Simulation summary

| compound | symmetry | system | functional | result | measured |
|---|---|---|---|---|---|
| 1T-hafnium(IV) selenide | - | - | HSE06 | calculated least direct gap 2.27 eV | smallest direct gap = 2.02 eV (1T, reflectivity) |
| monoclinic As1 Rb3 S11 Ta2 | Cc | structure from r2SCAN with the rVV10 vdW correction | an optimally tuned hybrid with spin-orbit coupling | calculated least direct gap 3.37 eV | optical gap = 2.21 eV (powder, electronic absorption spectroscopy) |
| hexagonal Cs1 O2 Y1 | P63/mmc | - | HSE06 | calculated least direct gap 4.50 eV; calculated band gap with spin-orbit coupling 4.21 eV | - |
| orthorhombic Cu2 I4 Na1 Rb1 | I222 | - | HSE06 | calculated least direct gap 4.09 eV; calculated band gap with spin-orbit coupling 3.58 eV; calculated least direct gap with spin-orbit coupling 3.90 eV | - |
| Bi2WO6 | P42/mnm | - | HSE06 | calculated least direct gap 2.73 eV; calculated band gap with spin-orbit coupling 2.02 eV; calculated least direct gap with spin-orbit coupling 2.34 eV | - |
| tetragonal Hf1 S4 Sr2 | I-42d | - | HSE06 | calculated least direct gap 2.27 eV | - |
| cubic Cl6 Fr2 Ir1 | Fm-3m | - | HSE06 | calculated least direct gap 1.26 eV | - |
| CsAsCl4 | P21 | - | HSE06 | calculated least direct gap 3.86 eV | - |
| monoclinic F4 K1 Rh1 | C2/c | - | HSE06 | calculated least direct gap 3.21 eV; calculated band gap with spin-orbit coupling 3.16 eV | - |
| Lu3TaO7 | Cmcm | - | HSE06 | calculated least direct gap 5.01 eV; calculated band gap with spin-orbit coupling 4.95 eV; calculated least direct gap with spin-orbit coupling 4.97 eV | - |
| monoclinic Lu15 O24 Sc1 | C2 | - | r2SCAN | calculated least direct gap 4.16 eV | - |
| monoclinic K1 Li1 S3 Zr1 | P21/m | - | HSE06 | calculated least direct gap 2.43 eV; calculated band gap with spin-orbit coupling 2.40 eV | - |
| monoclinic Ba2 Cu2 S5 U1 | C2/m | - | HSE06 | calculated least direct gap 1.82 eV | - |
| monoclinic C26H39Cl2N2O4Y | C2 | - | r2SCAN+rVV10 | calculated least direct gap 3.03 eV | - |
| monoclinic Gd1 O1 Se2 V1 | C2/m | - | HSE06 | calculated least direct gap 0.59 eV | - |
| cubic Al1 Ba2 S6 U1 | Fm-3m | - | HSE06 | calculated least direct gap 1.89 eV | - |
| tetragonal Cl3 H4 N1 Pd1 | P-4m2 | - | r2SCAN | calculated least direct gap 0.85 eV | - |
| K2TeSe4 | C2/m | - | HSE06 | calculated least direct gap 1.64 eV; calculated band gap with spin-orbit coupling 1.44 eV; calculated least direct gap with spin-orbit coupling 1.62 eV | - |
| cubic Ba2 Mg1 O6 Rh1 | Fm-3m | - | HSE06 | calculated least direct gap 1.00 eV | - |
| trigonal Br6 Cs1 Mg1 Tl1 | P312 | - | HSE06 | calculated least direct gap 2.78 eV; calculated band gap with spin-orbit coupling 2.64 eV; calculated least direct gap with spin-orbit coupling 2.64 eV | - |
| tetragonal Cl1 I5 Np1 Rb2 | I4mm | - | HSE06 | calculated least direct gap 2.22 eV | - |
| trigonal Cs2 Gd1 S4 Sc1 | P-3m1 | - | HSE06 | calculated least direct gap 2.87 eV | - |
| CsZnPS4 | P21/m | - | HSE06 | calculated least direct gap 3.53 eV; calculated band gap with spin-orbit coupling 3.40 eV | - |
| Ra2MgUO6 | Fm-3m | - | HSE06 | calculated least direct gap 3.87 eV; calculated band gap with spin-orbit coupling 3.51 eV; calculated least direct gap with spin-orbit coupling 3.51 eV | - |